Simulation summary

r2SCAN meta-GGA gives NbCo2Si [#63] a largest atom-resolved magnetic moment of 0.80 μB, a magnetization of 0.00 T, an absolute spin polarisation at the Fermi level of 0.00 % and an E(lowest non-FM order) − E(FM) of -12 meV per magnetic atom. r2SCAN meta-GGA gives ZnPt4Ba2Ge3 [#115] an abs(CQ) for Zn of 10.8 MHz and a highest pure quadrupole resonance frequency of zinc of 3.25 MHz. r2SCAN+rVV10 predicts that PtP2O6F2 [#147] has a cv at 298 K of 0.449 J/(g K). r2SCAN meta-GGA predicts that HgCu2GeTeSe3 [#8] has a shear modulus G of 24 GPa and a tensile modulus of 63 GPa. r2SCAN meta-GGA predicts that CaSr [#59] has a mean Bader charge on strontium atoms of 0.58 e and a mean Bader charge on calcium atoms of -0.58 e. r2SCAN meta-GGA predicts that NaCl-type gallium nitride has a mean atomic volume of 9.4 A^3/atom. Experimentally, GaN (P63mc) has a volume of 11.52 Å³/atom (diffraction). r2SCAN meta-GGA predicts that Gd2OSe2 [#62] (temperature: 300 K) has a cubic anharmonic force as a percentage of the harmonic force at classical thermal displacements of 16, a four-phonon share of heat-carrying phonon scattering in per cent of 5 and an off-diagonal contribution to lattice thermal conductivity in percent of 5. r2SCAN meta-GGA gives Sn2GaBa2 [#38] a calculated bandgap energy of 0.00 eV. r2SCAN meta-GGA gives CaSrH2Cl2 [#99] a mean Bader charge on strontium atoms of 1.55 e, a mean Bader charge on calcium atoms of 1.57 e, a mean Bader charge on hydrogen atoms of -0.73 e and a mean Bader charge on chlorine atoms of -0.83 e. r2SCAN meta-GGA predicts that BeZn2O3 [#44] (remark: signs depend on the cell's orientation) has an electronic EO coefficient r51^el of -1.48 pm/V, an electronic EO coefficient r13^el of -1.51 pm/V, an electronic EO coefficient r23^el of 0.54 pm/V, an electronic EO coefficient r42^el of 0.54 pm/V and an electronic EO coefficient r33^el of -0.81 pm/V. r2SCAN meta-GGA predicts that SiPN3 [#9] has a second-order elastic constant C46 of -1.3 GPa. r2SCAN meta-GGA gives VUSe3 [#62] (temperature: 300 K) a 50% thermal conductivity accumulation frequency of 39 cm^-1 and a 90% thermal conductivity accumulation frequency of 134 cm^-1. DFT (PBEsol) gives delta-SnAu (remark: without LO-TO splitting) a highest-frequency Γ mode without LO–TO splitting of 162 cm^-1. BEEF-vdW gives NiCo2Mo3Si3 [#156] a mean atomic volume of 14.5 A^3/atom. r2SCAN meta-GGA predicts that GeSi2 [P2/m] has a calculated bandgap energy of 0.68 eV. SCAN gives gray As [R-3m] an a-axis lattice constant of 3.766 angstrom and a length of lattice vector c of 10.715 angstrom. Experiment gives it a = 3.76, c = 10.547 Å (299 K, diffraction). SevenNet-0 (machine-learned potential) predicts that RuZnO4 [P2/c] has an incompressibility of 120 GPa. r2SCAN meta-GGA gives BaCaBe2B2O6F2 [#165] an average QTAIM atomic volume of Ba of 22.4 Å³, an average QTAIM atomic volume of Ca of 11.6 Å³, an average QTAIM atomic volume of Be of 1.3 Å³, an average QTAIM atomic volume of B of 1.5 Å³, an average QTAIM atomic volume of O of 14.6 Å³ and an average QTAIM atomic volume of F of 12.7 Å³. optB88-vdW gives L12 AgPt3 (311) [#221] (4.8-Å-thick slab) a density of electronic states g(E) within roughly 0.2 eV on either side of the Fermi level of 1.025 states/eV per atom. r2SCAN meta-GGA predicts that Bi2SmO4Cl [#123] (remark: doubtful: the cell isn't fully relaxed) has a mean atomic volume of 17.1 A^3/atom. Experimentally, it has a volume of 16.90 Å³/atom (diffraction). r2SCAN+U gives Na2CuNiF6 [P21/c] a mean Bader charge on sodium atoms of 0.91 e, a mean Bader charge on copper atoms of 1.44 e, a mean Bader charge on nickel atoms of 1.49 e and a mean Bader charge on fluorine atoms of -0.79 e. r2SCAN meta-GGA predicts that silver yttrium molybdate [#2] has a hull distance of 37 meV/atom, a cohesive energy (E_coh) of 5.70 eV/atom and a crystal density of 5.45 g/cm^3. r2SCAN meta-GGA gives B2 LuZn [Pm-3m] a formation energy per atom of -0.38 eV/atom. r2SCAN meta-GGA predicts that hole self-trapping in LiSi2N3 [#36] has a self-trapping energy EST of 0.36 eV, an energy level above the valence band maximum of 1.28 eV, a lattice distortion energy of 0.92 eV and a hopping barrier of 0.22 eV. PET-MAD-S 1.6 (machine-learned potential) predicts that Nb4Ru4CN3 [Pmm2] has a mean atomic volume of 12.0 A^3/atom. r2SCAN + spin-orbit coupling predicts that ZrCo2Al5 [I4/mmm] has a magnetic anisotropy energy density of -0.039 MJ/m³, a magnetic anisotropy ΔE of -0.014 meV per magnetic atom and a spin magnetization μ₀M of 0.05 T. mTASK predicts that Al2InSc2N5 [#12] has an average electron effective mass of 0.56 m_0. r2SCAN meta-GGA gives Ir3La2Si5 [#72] an ε2 at 0.5 eV excluding the intraband (Drude) term of 68, an ε2 at 0.75 eV excluding the intraband (Drude) term of 35, an ε2 at 1 eV excluding the intraband (Drude) term of 24, an ε2 at 1.25 eV excluding the intraband (Drude) term of 25, an ε2 at 1.5 eV excluding the intraband (Drude) term of 18 and an ε2 at 2 eV excluding the intraband (Drude) term of 13. r2SCAN meta-GGA gives Ga5Rh6Ta [#65] a shortest Rh–Ga distance of 2.59 angstrom and a shortest Ta–Rh distance of 2.65 angstrom. r2SCAN meta-GGA gives Ga2Ir4MnCr [#123] a Vzz(Cr) of 1.55 ×10²¹ V/m², an abs(CQ) for Cr of 5.61 MHz, a highest pure quadrupole resonance frequency of chromium of 2.82 MHz and a Vzz(Mn) of 0.07 ×10²¹ V/m². r2SCAN meta-GGA predicts that SnGaBiO5 [#15] has a hole eff. mass (16° from [101]) of 0.93 m_0, a hole effective mass along the b axis of 1.9 m_0 and a hole eff. mass (11° from [10−1]) of 13 m_0. rev-vdW-DF2 predicts that a neutral W vacancy (site 1 of 2) in VW3Cr2B4 [C2] (30-atom cell, from the pure elements) (remark: doubtful: it includes the strain energy of another functional's geometry) has an energy of formation of 2.94 eV.